Simulation summary

| compound | symmetry | case | functional | remark | result | observed |
|---|---|---|---|---|---|---|
| tetragonal BFO | - | - | PBEsol+U | has imaginary modes | high-frequency dielectric constant 7.41; real part of the refractive index 2.72; birefringence 0.136; sub-bandgap reflectance 0.214; α_e 10.7 Å³ per formula unit; highest polar longitudinal optical phonon frequency 681 1/cm | BiFeO3 (R3c): refractive index 2.6 (film, at 635 nm, approximate, on quartz, grown at 700 °C, transmission); BiFeO3 (R3c): size of the birefringence 0.34 (at 550 nm, optically negative, 297 K, retardation measured on an oblique cut) |
| Cd₄Sn₂SeTe₅ | P3m1 | - | MACE-MPA-0 (machine-learned potential) | - | elastic stiffness constant C44 18.06 GPa; Poisson's ratio from the Hill-averaged bulk and shear moduli 0.329; v_L (polycrystal) 3.162 km/s; transverse wave speed c_T in a polycrystalline solid 1.597 km/s; Θ_D (elastic) 173.0 K | - |
| Sr₄Hf₃SnO₁₂ | P1̄ | V_O, Wyckoff 2i, x = 0.43, y = 0.51, z = 0.75, growth conditions giving the defect its lowest formation energy | r2SCAN with HSE06 band edges | further charges may be stable | defect formation energy ΔH_D,q (q = +2, E_F = E_V) -4.03 eV; defect formation energy ΔH_D,q (q = +1, E_F = E_V) -1.11 eV; defect formation energy ΔH_D,q (q = 0, E_F = E_V) 1.87 eV | - |
| As(0001)/1L-ZrSe₃ | - | - | r2SCAN+rVV10 | - | unrelaxed work of separation W_sep 0.290 J m-2; sheet-to-surface distance 3.36 Å; WF of the contact 4.49 eV; vacuum level shift on adding the 2D layer 0.470 eV | - |
| LaFe4Al8 | I4/mmm | - | r2SCAN meta-GGA | - | lattice vibrational free energy at 50 K 44 meV/atom; lattice vibrational free energy at 100 K 42 meV/atom; lattice vibrational free energy at 200 K 31 meV/atom; lattice vibrational free energy at 298 K 10 meV/atom; lattice vibrational free energy at 600 K -96 meV/atom; lattice vibrational free energy at 1000 K -294 meV/atom | - |
| Ca₃La₂Si₄ | P2₁/c | - | r2SCAN meta-GGA | - | V_zz(La) 12.2 ×10²¹ V/m²; EFG asymmetry (La) 0.23; absolute value of eQV_zz/h at the lanthanum nucleus 60.7 MHz; highest La NQR frequency 12.9 MHz | - |
| θ-tantalum mononitride | P6̄m2 | - | r2SCAN meta-GGA | - | net magnetization 0.00 Bohr magnetons per atom | - |
| CuAlHfS4 | Imma | - | r2SCAN with spin–orbit coupling | The undoped crystal's own electrons and holes change the coefficient by 10 μV/K or more up to 10¹⁹ per cm³ at 600 K and up to 10²⁰ at 900 K, and the second set's often at heavier doping and lower temperature too. Those values, of which some even have their sign reversed, hang on the gap, and on giving electrons and holes the same relaxation time. r2SCAN usually makes a gap too narrow. HSE06 gives these bands a gap of 1.08 eV | Seebeck coefficient S_c of the undoped material at 300 K -113 μV/K; Seebeck coefficient S_c of the undoped material at 600 K -7 μV/K; Seebeck coefficient S_c of the undoped material at 900 K 35 μV/K | - |
| Mg₃Al₂P₄ | C2/c | under 6 GPa | GLLB-SC | - | conduction-band effective mass 0.41 m_0 | - |
| KHgRuBr₆ | P312 | - | r2SCAN+rVV10 | - | V/N 31.9 A^3/atom | - |
| MgZn3O4 | Cmcm | (010) surface, 7.8 Å film | HSE06 hybrid DFT | - | surface ionization potential (IP) 5.18 eV | - |
| Rh4Pt2In2B | I4/mmm | - | r2SCAN meta-GGA | - | compression modulus 218 GPa | - |
| Cs₄B₉S₉ | P1̄ | - | r2SCAN meta-GGA | - | V/N 24.7 A^3/atom | volume 23.97 Å³/atom (diffraction) |
| TiPt₂ | I4/mmm | - | r2SCAN meta-GGA | - | density 15.57 g/cc; decomposition energy ΔE_d (compound minus competing phases) 85 meV/atom; E_coh 6.23 eV per atom; DOS at the Fermi level 0.63 per eV per atom | - |
| LiTl₂ScF₆ | Fm3̄m | - | r2SCAN meta-GGA | - | nearest-neighbour bond length d(Sc–F) 2.03 Å; nearest-neighbour bond length d(Li–F) 2.14 Å; nearest-neighbour bond length d(Tl–F) 2.95 Å | - |
| W3B2C2 | P63/mmc | - | r2SCAN meta-GGA | - | net magnetization 0.00 Bohr magnetons per atom | - |
| CaSn3S4 | Pm | - | r2SCAN+rVV10 | - | C11 64.8 GPa; C12 41.0 GPa; C13 19.5 GPa; C22 90.8 GPa; C23 16.3 GPa; C33 91.8 GPa | - |
| K2NaIrBr6 | R-3 | - | r2SCAN+rVV10 | - | hull distance 38 meV/atom; E_coh 3.21 eV per atom; density 4.44 g/cc; formation energy with SOC -1.267 eV per atom | - |
| NiOBr | P4/nmm | - | HSE06 hybrid DFT | - | theoretical energy band gap 0.00 eV | - |
| trigonal selenium | P3₁21 | +0.75% [11̄00] uniaxial strain | HSE06+D3 | - | theoretical energy band gap 2.12 eV | unstrained Se (grey (trigonal), P3121): band gap 1.8 eV |
| sodium zirconium chloride | R3̄ | - | DFT-LDA | - | frequency of the lowest Γ-point optical mode (negative values denote imaginary frequencies) 41.43 1/cm | - |
| ordered YAs₀.₂Sb₀.₈ | I4/mmm | - | DFT (PBEsol) | - | formation energy per atom -1.25 eV per atom | - |
| a-La₀.₅₃Ti₀.₃₃Si₀.₁₄Ox | - | - | r2SCAN meta-GGA | a learned potential made the glass | ε(0) 20.344 | - |
| Ga₂HfTaN₅ | Pm | - | r2SCAN meta-GGA | - | formation energy per atom -1.08 eV per atom | - |